Simulation summary

## La4SnAsS2 (space group P2/m)
r2SCAN+rVV10 results
Bader volume averaged over La sites: 23.5 Å^3
Bader volume averaged over Sn sites: 40.7 Å^3
Bader volume averaged over As sites: 35.5 Å^3
Bader volume averaged over S sites: 30.4 Å^3

## Cu3O14P4Zn (space group No. 14)
r2SCAN shifted to the HSE06 gap results
lowest photon energy with direct absorption coefficient α_dir ≥ 1 μm⁻¹: 3.95 eV
theoretical absorption onset energy minus bandgap: 0.02 eV
lowest photon energy with direct absorption coefficient α_dir ≥ 10 μm⁻¹: 4.40 eV
α_direct at λ = 589 nm: 0.00 per μm
ideal solar cell efficiency η (thickness L = 0.5 μm, direct absorption): 0.0 %

## C10H13ClO2 (space group No. 4)
HSE06 results
theoretical smallest direct band-gap energy E_g,dir: 4.70 eV
theoretical band gap in the presence of spin-orbit coupling: 4.69 eV

## Ge2La6Rh (space group No. 189)
r2SCAN results
magnetization: 0.031 T
P(E_F): 25 %

## a-Zr0.62Nb0.24Hf0.14O2.12
r2SCAN+rVV10 results
remark: a learned potential made the glass; this method failed its lab check; its conductivities tend to be low
Allen–Feldman thermal conductivity κ_AF at T = 100 K: 0.452 W/(m·K)
Allen–Feldman thermal conductivity κ_AF at T = 150 K: 0.643 W/(m·K)
Allen–Feldman thermal conductivity κ_AF at T = 200 K: 0.783 W/(m·K)
Allen–Feldman thermal conductivity κ_AF at T = 250 K: 0.882 W/(m·K)
Allen–Feldman thermal conductivity κ_AF at T = 400 K: 1.04 W/(m·K)
Allen–Feldman thermal conductivity κ_AF at T = 500 K: 1.09 W/(m·K)

## SrLa2InN (space group P4/mmm)
r2SCAN+rVV10 results
resistivity–mean free path product along the worst axis: 38.8 ×10⁻¹⁶ Ω m²

## AsIn6P5 (space group No. 115)
SCAN results
remark: doubtful: it includes the strain energy of another functional's geometry
formation energy from the elements: -0.33 eV/atom

## N2O3Ti3 (space group No. 63), thulium incorporated on the titanium sublattice, Wyckoff site 4c, atomic coordinates 0, 0.2, 0.25
HSE06 results
remark: 4f levels left out
transition level ε(0/-) measured from the VBM: 0.00 eV
transition level ε(0/-) measured down from the CBM: 2.73 eV

## Ce3BeCrS7 (space group P63)
r2SCAN results
Ce 5d electron count per atom (filled states): 1.7
Ce 4f electron count per atom (filled states): 1.2
barycentre of the filled part of the Ce 4f band referenced to the valence band edge E_v: -0.32 eV
Cr 3d electron count per atom (filled states): 4.7
barycentre of the filled part of the Cr 3d band referenced to the valence band edge E_v: -3.40 eV
S 3p electron count per atom (filled states): 4.6

## YRuIr2B (space group P4/mmm)
r2SCAN results
Bader volume averaged over Y sites: 12.7 Å^3
Bader volume averaged over Ru sites: 16.6 Å^3
Bader volume averaged over Ir sites: 19.0 Å^3
Bader volume averaged over B sites: 6.1 Å^3

## C2MgMnO6 (space group No. 148)
r2SCAN+U results
atomic volume: 9.8 Å3/atom

## ClGaSe (space group No. 31)
HSE06 results
theoretical bandgap energy: 3.84 eV

## a-Zr0.67Si0.33O2
r2SCAN+rVV10 results
remark: a learned potential made the glass
material density: 4.39 g/cm³

## SrIn2CrBr6 (space group P-1)
r2SCAN+U+rVV10 shifted to the HSE06 gap results
zero-frequency electronic refractive index: 1.94
optical dielectric constant: 3.78
index of refraction n for 589 nm light: 2.00
optical birefringence (λ → ∞): 0.045
Δn(589 nm): 0.050
Abbe number: 23

## Ag5Au (space group Pmmm)
HSE06 results
atomic volume: 17.7 Å3/atom

## As2MnS4 (space group No. 12)
r2SCAN+rVV10 results
formation energy from the elements: -0.41 eV/atom

## V5S4 (space group I4/m)
r2SCAN results
sulfur electric field gradient (V_zz): -1.61 ×10²¹ V/m²
EFG asymmetry (S): 0.66
unsigned quadrupole coupling constant (QCC) of S: 2.71 MHz
highest nuclear quadrupole resonance frequency of sulfur: 1.45 MHz

## ordered V3Ge0.5Si0.5 (space group No. 200)
PBEsol+DMFT results
largest long-lived d-shell local moment in the paramagnetic state: 0.286 Bohr magnetons
largest instantaneous d-electron local moment: 1.871 Bohr magnetons
quasiparticle mass enhancement: 1.297

## AlF5Mg (space group No. 71)
r2SCAN results
rigidity modulus: 51.5 GPa
E: 134 GPa
Poisson's coefficient ν: 0.30
D_calc: 3.07 g/cm³
bulk modulus of elasticity: 107 GPa
universal anisotropy index A^U: 3.3

## ScNiRuIn (space group Pmmm)
r2SCAN results
ε′(633 nm): -1.8
imaginary part of the dielectric constant at a wavelength of 633 nm: 19

## Rh2PtGe (space group Cmcm)
r2SCAN results
size of the spin moment per rhodium atom with spin-orbit interaction included: 0.29 Bohr magnetons
size of the spin moment per platinum atom with spin-orbit interaction included: 0.16 Bohr magnetons
net spin moment μ_S from a spin-orbit calculation: 0.72 μB per formula unit

## AgTeTl(0 1 1) (space group No. 62)
r2SCAN+rVV10 results
remark: perhaps lowered by a distortion
surface energy per unit area: 0.45 J/m²

## C12H17NOZn (space group No. 2)
r2SCAN+rVV10 results
hole effective mass at 8° from the b axis: 4.5 m_0
effective hole mass 20° away from the [1−11] direction: 15 m_0
effective hole mass 14° away from the [10−1] direction: 32 m_0

## Li2O (space group No. 225), structure from r2SCAN relaxation
G0W0 and the Bethe-Salpeter equation, for the lowest exciton, which may be dark or indirect results
remark: estimated for the indirect exciton, with the direct one at 7.71 eV
theoretical optical gap E_opt: 7.19 eV
measured: band gap = 8.0 eV

## Nb3Rh (space group No. 225)
r2SCAN results
atomic volume: 16.7 Å3/atom
measured: Nb3Rh (Pm-3n): volume = 16.73 Å³/atom (diffraction)

## Li8Zn2Ge3 (space group R-3c)
r2SCAN results
plasma energy: 2.54 eV
square root of the mean-square Fermi velocity: 6.12 ×10⁵ m/s
ρ·λ: 49.1 ×10⁻¹⁶ Ω m²
ω_p,min: 1.31 eV
largest intraband plasma frequency: 2.97 eV
product of bulk resistivity and mean free path (ρ_0λ) along the optimal axis: 36.6 ×10⁻¹⁶ Ω m²

## La2O3SSr (space group No. 160)
r2SCAN results
rigidity modulus: 40 GPa
E: 106 GPa

## Al2Zn7 (space group No. 162)
r2SCAN results
first-neighbor distance r(Zn–Zn): 2.69 Å
nearest-neighbour bond length d(Zn–Al): 2.74 Å

## ScAg2 (space group I4/mmm)
r2SCAN results
stiffness matrix element C11: 121 GPa
stiffness matrix element C12: 96.2 GPa
stiffness matrix element C13: 71.3 GPa
stiffness matrix element C33: 172 GPa
stiffness matrix element C44: 49.6 GPa
stiffness matrix element C66: 82.7 GPa

## ErGa(0 0 1) (space group No. 63), ErGa-terminated, with ErGa beneath
r2SCAN results
surface energy per unit area: 1.43 J/m²

## F6NO2Pt (space group No. 65), +1.6% [010] uniaxial strain
r2SCAN+D3(BJ) results
net spin moment: 0.10 μ_B/atom

## a-Ge14S67Se19
r2SCAN with HSE06's shift results
remark: a learned potential made the glass
real part of the refractive index at 1550 nm: 2.155